First-principles data

* ceria (CeO2) (Fm-3m), +1.5% biaxial strain in the (001) plane: PBEsol volume 13.4 Å³ per atom [experiment: unstrained CeO2 (Fm-3m): volume 13.20 Å³/atom (diffraction)]
* KLaGeSe4 (P21): r²SCAN+rVV10 volume 29.4 Å³ per atom